First-principles data

Calculations on Hg2S7Zn5 (R3m) with HISS yield a calculated minimum direct energy gap of 1.829 eV and a hole conductivity effective mass (directional harmonic mean) of 0.542 m0.
Calculations on wurtzite cadmium selenide (P63mc) (-1% biaxial strain in the (11-20) plane) with DD-RSH-CAM yield a calculated minimum direct energy gap of 1.727 eV. As measured, unstrained CdSe (hexagonal, P63mc) has a band gap of 1.75 eV (293 K).
Calculations on Al7P6Sb (Cm) (at 2 GPa) with TASK yield a calculated minimum direct energy gap of 1.195 eV.
With SCAN+rVV10, we obtain for AgGaS2 (P3m1) (-1.5% uniaxial strain along [11-20]) a calculated minimum direct energy gap of 1.102 eV. In experiments on unstrained AgGaS2 (I-42d), the band gap is 2.7 eV (300 K, thermal gap).
Calculations on orpiment (arsenic(III) sulfide) (-1% biaxial strain in the (010) plane) with rev-vdW-DF2 yield a calculated minimum direct energy gap of 1.749 eV. In experiments on unstrained As2S3 (phase not stated), the smallest direct gap is 2.9 eV (single crystal, 10 K, strong direct-transition edge, optical absorption).
With DSH, we obtain for AgAsNa2Te4 (I-4) a calculated minimum direct energy gap of 1.135 eV.
Calculations on HgP2 (Pna21) (+0.75% uniaxial strain along [001]) with optB88-vdW yield a calculated minimum direct energy gap of 1.343 eV.
With TASK, we obtain for 8H-silicon carbide a calculated minimum direct energy gap of 3.602 eV. Measurements on SiC (3C, F-43m) find a smallest direct gap of 6.0 eV (298 K).
With rev-vdW-DF2, we obtain for O8PbS2 (C2/m) a calculated minimum direct energy gap of 0.911 eV.
Calculations on Al4As3In2P3 (P3m1) (+2% biaxial strain in the (0001) plane, other dimensions held) with HSE06 yield a calculated minimum direct energy gap of 1.588 eV, a strain energy per atom of 10.31 meV per atom and an avg. in-plane stress (+ = tension) of 3.382 GPa.
With HSE06+D3(BJ), we obtain for Cl2Se2Th (C2/m) (-3% biaxial strain in the (001) plane) a calculated minimum direct energy gap of 2.023 eV, a strain energy per atom of 11.64 meV per atom and an avg. in-plane stress (+ = tension) of -2.296 GPa.
With HSE06+D3, we obtain for bismuth telluride (Bi2Te3) (P-3m1) (-2% biaxial strain in the (0001) plane) a calculated minimum direct energy gap of 1.207 eV, a hole conductivity effective mass (directional harmonic mean) of 0.463 m0, a strain energy per atom of 5.612 meV per atom and an avg. in-plane stress (+ = tension) of -1.448 GPa. Experimentally, unstrained Bi2Te3 (R-3m) has a smallest direct gap of 0.18 eV and a hole mass of 0.21 m_e (300 K).
Calculations on BaTi2O5 (Pnma) with HSE06 yield a calculated minimum direct energy gap of 4.697 eV.
Calculations on Sc2ZnGeO5 (P3m1) with HSE06 yield a calculated minimum direct energy gap of 3.251 eV and a 50th-percentile optical transition energy of 7.521 eV.
Calculations on S5SeSn2Zr (P3m1) with HSE06+D3(BJ) yield a calculated minimum direct energy gap of 2.086 eV and a hole conductivity effective mass (directional harmonic mean) of 0.327 m0.
Calculations on double perovskite Sr2AlTaO6 (Fm-3m) (+1% biaxial strain in the (110) plane) with r2SCAN yield a calculated minimum direct energy gap of 4.014 eV.
With evGW0@PBEsol, we obtain for CNNaO (Cmcm) a calculated minimum direct energy gap of 8.553 eV.
With GW (G0W0 from PBE), we obtain for ordered Mg0.5Zn0.5O (Pmmn) a calculated minimum direct energy gap of 4.876 eV. As measured, Mg0.5Zn0.5O (alloy, P63mc) has a band gap of 4.5 eV (film).
With r2SCAN, we obtain for ordered Mg0.5Hg0.5Se (I-42d) (-1% uniaxial strain along [001]) a calculated minimum direct energy gap of 1.194 eV.
With rev-vdW-DF2, we obtain for C2I4O2Pt2 (C2/c) (+1.6% biaxial strain in the (010) plane) a calculated minimum direct energy gap of 1.549 eV.
With HSE06, we obtain for RbAcTe2 (P63/mmc) a calculated minimum direct energy gap of 2.994 eV.
With HSE06, we obtain for Al3O6Y (C2/c) a calculated minimum direct energy gap of 6.577 eV.
With HSE06@PBE, we obtain for an ordered Si0.5Ge0.5(0001) slab (P-6m2) (19.3 Å film, hydrogen-capped) a calculated minimum direct energy gap of 1.250 eV.
With evGW0@PBEsol, we obtain for ordered CsBa0.5Sr0.5TeF (P4mm) (at 3 GPa) a calculated minimum direct energy gap of 2.484 eV.